At the r²SCAN level, the niobium vanadium oxide NbVO<sub>5</sub> (Pnma) shows an average volume per atom of 16 Å^3/atom.
At the PET-OMAD-S (machine-learned potential) level, a neutral S vacancy (site 2 of 4) in hafnium niobium sulfide Hf<sub>3</sub>NbS<sub>8</sub> (P-3m1) (36-atom simulation cell, with respect to the elemental phases) (remark: doubtful: it includes the strain energy of another functional's geometry) shows an E<sub>f</sub> of 1.7 eV.
According to r²SCAN, Gd2InGe2 (P4/mbm) has a Gd 5d projected DOS at the Fermi level (states/eV per Gd atom) of 0.58, a Gd 4f projected DOS at the Fermi level (states/eV per Gd atom) of 0.076, an In 5s projected DOS at the Fermi level (states/eV per In atom) of 0.25, an In 5p projected DOS at the Fermi level (states/eV per In atom) of 0.23, a Ge 4s projected DOS at the Fermi level (states/eV per Ge atom) of 0.069 and a Ge 4p projected DOS at the Fermi level (states/eV per Ge atom) of 0.23.
According to r²SCAN, Rb2HPO4·2H2O (P21/c) has an ε<sub>∞</sub> of 2.27, a lattice contribution to the permittivity ε<sub>latt</sub> of 4.85, a refraction index of 1.51, a birefringence Δn of 0.014, an optical reflectivity at photon energies below E<sub>g</sub> of 0.041 and an α<sub>el</sub> of 12.3 Å³ per formula unit.
At the r2SCAN+rVV10 level, BaPtH3 (C2/c) shows a formation enthalpy of -0.7 eV atom⁻¹.
At the r2SCAN+SOC level, the yttrium manganese gold carbide Y<sub>2</sub>MnAuC (P4/mmm) shows an Au orbital magnetic moment (spin quantization axis along c) of -0.029 μB.
According to optB88-vdW, the barium lanthanum copper selenide BaLaCuSe<sub>3</sub> (Cmcm) (fixed BaYCuSe<sub>3</sub> cell) has a calculated bandgap of 1.2 eV.
At the r²SCAN level, Sr<sub>8</sub>NiIn<sub>2</sub> intermetallic (C2/m) shows an unscreened plasma frequency of 2.10 eV, a v<sub>F</sub>,rms of 3.47 ×10⁵ m/s, a min. plasma freq. of 1.34 eV and a ħω_p (max) of 2.89 eV.
At the r2SCAN+SOC level, electrons in MgZnPtO4 (Imma) shows a thermopower S with 1e+18 carriers/cm³ at room temperature of -413 uV/K, a thermopower S with 1e+19 carriers/cm³ at room temperature of -224 uV/K, a thermopower S with 1e+20 carriers/cm³ at room temperature of -108 uV/K and a thermopower S with 1e+21 carriers/cm³ at room temperature of -62 uV/K.
According to r²SCAN, Sm<sub>2</sub>SeO<sub>6</sub> (P2<sub>1</sub>/c) has a minimum Se–O interatomic distance of 1.78 angstrom and a minimum Sm–O interatomic distance of 2.35 angstrom.
According to r2SCAN+U, the potassium plutonium tungsten oxide K<sub>2</sub>PuW<sub>3</sub>O<sub>12</sub> (R-3m) has a minimum W–O interatomic distance of 1.89 angstrom, a minimum Pu–O interatomic distance of 2.22 angstrom and a minimum K–O interatomic distance of 2.81 angstrom.
At the CHGNet 0.3.0 (machine-learned potential) level, D022 VNi3 (I4/mmm) shows a lowest zone-center optical phonon frequency (negative if imaginary) of 128.1 1/cm.
According to GW (G0W0 from r2SCAN), arsenopyrite-type FeAsSe has a calculated minimum direct band gap of 0.77 eV, a quasiparticle weight at the valence band maximum of 0.66, a Z(CBM) of 0.67, a calculated electronic band gap E<sub>g</sub> with SOC included of 0.70 eV and a calculated minimum direct band gap with spin-orbit coupling of 0.77 eV. Experiment gives it a band gap of 0.6 eV (Arrhenius slope of resistivity) and a band gap of 0.6 eV (arsenopyrite type, ceramic, thermal gap, from resistivity at 600-900 K, resistivity vs temperature).
At the r²SCAN level, Ge<sub>2</sub>Te<sub>5</sub> (C2/m) (fixed Sn<sub>2</sub>Te<sub>5</sub> cell) shows a nearest-neighbor distance averaged over all atoms of 2.759 angstrom and an average nearest-neighbor distance at the 3-coordinate Ge site of 2.775 angstrom.
At the r²SCAN level, the yttrium palladium arsenide YPdAs (P-62m) shows a main component V<sub>zz</sub> of the EFG tensor at Y of 1.86 ×10²¹ V/m² and an electric field gradient asymmetry η at the yttrium nucleus of 0.39.
According to r²SCAN, EuZrB<sub>2</sub>O<sub>6</sub> (R-3) has a main component V<sub>zz</sub> of the EFG tensor at O of -5.34 ×10²¹ V/m², an electric field gradient asymmetry η at the oxygen nucleus of 0.98, an abs(C<sub>Q</sub>) for O of 3.31 MHz and a maximum oxygen nuclear quadrupole resonance (NQR) frequency of 0.878 MHz.
At the r2SCAN+rVV10 level, HfTaAlO<sub>x</sub> glass (Hf:Ta:Al = 56:27:17) (remark: a learned potential made the glass) shows a material density of 8.24 g/cc.
According to r²SCAN, RhIr<sub>3</sub>Al<sub>4</sub> intermetallic (I4/mmm) has an interband ε<sub>2</sub> at 3 eV of 12 and an interband ε<sub>2</sub> at 5 eV of 7.2.
At the r²SCAN level, Zr<sub>2</sub>NbSn intermetallic (P4/mmm) (remark: metallic, and in good metals electrons carry most of the heat) shows a bulk modulus divided by modulus of rigidity of 2.49, a longitudinal sound velocity v<sub>L</sub> of 4.87 km s⁻¹, a shear-wave speed c<sub>s</sub> of 2.49 km s⁻¹, a mean sound velocity v<sub>m</sub> of 2.79 km s⁻¹, a Debye temperature θ<sub>D</sub> of 300 K and a theoretical minimum κ<sub>L</sub> of 0.72 W/mK.
According to r²SCAN, Sc2V5Co6Sn2Sb5 (I-4m2) (remark: the magnetic order is undecided) has a largest local moment of 1.45 μB, a volume magnetization μ<sub>0M</sub> of 0.06 T, a magnitude of the spin polarisation P at the Fermi energy of 79 % and an energy by which FM order is favored over the best competing order of 0.0 meV per magnetic atom.
According to SevenNet-0 (machine-learned potential), the sodium copper zirconium sulfide Na<sub>2</sub>Cu<sub>2</sub>ZrS<sub>4</sub> (C2/m) has a lowest zone-center optical phonon frequency (negative if imaginary) of 66.43 1/cm.
At the HSE06 level, a (11-20) slab of LaPdCuGa intermetallic (R3m) (film 4.3 angstroms in thickness) (remark: doubtful: it includes the strain energy of another functional's geometry) shows a surface formation energy of 1.1 J/m2.
According to MS0, MgSiO<sub>3</sub> post-perovskite has a formation enthalpy of -2.7 eV atom⁻¹. Measurements on MgSiO3 (enstatite, Pbca) find a formation enthalpy of -1550 kJ/mol (298 K).
According to r2SCAN+U, NiP<sub>2</sub>O<sub>6</sub> (C2/c) has a calculated minimum direct band gap of 4.73 eV.
At the r²SCAN level, the strontium iron tin nitride Sr<sub>2</sub>Fe<sub>2</sub>Sn<sub>2</sub>N (C2/m) shows an average volume per atom of 22 Å^3/atom.
At the r²SCAN level, TaRhGa2 (P4/mmm) shows a G of 75.8 GPa, a Young's modulus of 201 GPa, a Poisson coefficient of 0.32, a D<sub>calc</sub> of 11.8 g/cc, an incompressibility K of 190 GPa and an A^U of 0.87.
At the r²SCAN level, the cesium bismuth copper sulfide Cs<sub>3</sub>Bi<sub>2</sub>Cu<sub>3</sub>S<sub>6</sub> (C2/m) shows a calculated minimum direct band gap of 0.22 eV.
According to r²SCAN, the lead tin fluoride Pb<sub>4</sub>SnF<sub>10</sub> (R-3m) has a calculated bandgap of 3.8 eV.
At the r²SCAN level, Mg4SnSi (R-3m) (at 300 K) shows a κ<sub>L</sub>,a of 5.6 W/mK, a phonon thermal conductivity along b of 5.6 W/mK and a c-axis phonon thermal conductivity k<sub>ph</sub> of 4.5 W/mK. Measurements on Mg2Si0.5Sn0.5 (alloy, Fm-3m) find a thermal conductivity of 1.9 W/(m K) (298 K, lattice part).
According to r²SCAN, TiPt7Si2 (I4/mmm) has an ε<sub>1</sub> at 633 nm of 6.2 and an imaginary part of the dielectric function at 633 nm of 36.
At the HSE06 level, Li4VF7 (F-43m) shows a maximum magnitude of the atomic-sphere moment μ(V) of 1.57 μB.
At the r2SCAN+rVV10 level, K(110)/Zr-terminated 211 MAX-type Zr<sub>2</sub>SnC(0001) shows a reversible work per unit area to separate the interface into two free surfaces of 0.990 J/m2, a W<sub>ad</sub> (capped at 2γ_metal) of 0.265 J/m2, an equilibrium contact angle of 0 ° and an interfacial distance of 3.47 angstrom.